Simulation summary

With PBEsol on HSE06 bands + SOC, we obtain for tetragonal C1 Ge1 Si2 in I4̄2d (-1.5% equibiaxial strain in (001)) an electron mobility at 300 K (mean over directions) of 1899 cm²/(V s), an electron mobility at 300 K (in the strained plane, on average) of 2559 cm²/(V s), an electron mobility at 300 K (normal to the strained plane) of 580.3 cm²/(V s), a hole mobility at 300 K (mean over directions) of 66.70 cm²/(V s), a hole mobility at 300 K (in the strained plane, on average) of 60.89 cm²/(V s) and a hole mobility at 300 K (normal to the strained plane) of 78.32 cm²/(V s).
With PBEsol on HSE06 bands + SOC, we obtain for wurtzite CdS in P63mc (+1% biaxial strain in the (11-20) plane) an electron mobility at 300 K (mean over directions) of 386.2 cm²/(V s), an electron mobility at 300 K (in the strained plane, on average) of 388.5 cm²/(V s), an electron mobility at 300 K (normal to the strained plane) of 381.7 cm²/(V s), a hole mobility at 300 K (mean over directions) of 30.67 cm²/(V s), a hole mobility at 300 K (in the strained plane, on average) of 19.20 cm²/(V s) and a hole mobility at 300 K (normal to the strained plane) of 53.61 cm²/(V s). As measured, CdS (P63mc) has an electron mobility of 300 cm²/(V s) (1.4e+17 carriers per cm³, 300 K, Hall mobility, d.c. Hall effect). As measured, unstrained CdS (P63mc) has a hole mobility of 0.005 m²/(V s) (300 K, pure).
Calculations on tetragonal As1 O1 Y1 Zn1 in P4/nmm with PBEsol on HSE06 bands + SOC yield an electron mobility at 300 K (mean over directions) of 100.8 cm²/(V s), an electron mobility at 300 K (in the basal plane) of 130.1 cm²/(V s), an electron mobility at 300 K (along c) of 42.26 cm²/(V s), a hole mobility at 300 K (mean over directions) of 51.34 cm²/(V s), a hole mobility at 300 K (in the basal plane) of 68.12 cm²/(V s) and a hole mobility at 300 K (along c) of 17.78 cm²/(V s).